formula  space group  system  functional  remark  result  experimental value
MgFeNi2C  P4/mmm  -0.5% uniaxial strain along [100]  GGA-PBEsol  -  lattice constant c 3.706 Å; density 6.587 g/cm³; mean distance to the nearest neighbour 2.025 Å; shortest distance from Mg to its first shell of neighbours 2.641 Å; longest distance from Mg to its first shell of neighbours 2.670 Å; mean transverse strain 0.100 %  -
Cu4Si  I4/m  +1% uniaxial strain along [110]  r²SCAN  -  lattice constant c 3.651 Å; density 8.079 g/cm³; mean distance to the nearest neighbour 2.478 Å; shortest distance from Cu to its first shell of neighbours 2.473 Å; longest distance from Cu to its first shell of neighbours 2.576 Å  unstrained Cu4Si (phase not stated): density = 7.53 g/cm³
MoSn3S7Te  P3m1  -  r2SCAN+rVV10  doubtful: two programs disagree under rev-vdW-DF2  lattice constant c 24.27 Å  -
La₃Mg₄Sc intermetallic  P4/mmm, tetragonal  -  GGA-PBEsol  doubtful: the k-mesh, or the interpolation on it, may be too coarse  lattice constant c 15.54 Å  -
Bi₂O₂Te (bismuth oxytelluride)  I4/mmm, tetragonal  +0.8% biaxial strain in the (100) plane  r²SCAN  -  lattice constant c 12.89 Å; density 9.315 g/cm³; mean distance to the nearest neighbour 2.564 Å; shortest distance from O to its first shell of neighbours 2.341 Å; longest distance from O to its first shell of neighbours 2.355 Å; strain normal to the (100) plane -0.600 %  unstrained Bi2O2Te (tetragonal layered, I4/mmm): a = 3.98, c = 12.7 Å
Zn2OS  I-42d  -1.2% biaxial strain in the (100) plane  r²SCAN  -  lattice constant c 9.803 Å; density 4.900 g/cm³; mean distance to the nearest neighbour 2.075 Å; shortest distance from S to its first shell of neighbours 2.309 Å; longest distance from S to its first shell of neighbours 2.313 Å; strain normal to the (100) plane 1.645 %  -
Ca₃Ag₂Ga intermetallic  P4/mmm, tetragonal  +1% biaxial strain in the (100) plane  r²SCAN  -  lattice constant c 11.48 Å; density 4.470 g/cm³; mean distance to the nearest neighbour 3.194 Å; shortest distance from Ag to its first shell of neighbours 3.204 Å; longest distance from Ag to its first shell of neighbours 3.206 Å; strain normal to the (100) plane -0.571 %  -
manganese lead oxide (MnPbO₃)  R3̄, rhombohedral  -  r²SCAN  doubtful: two programs disagree under PBEsol  lattice constant c 21.91 Å  -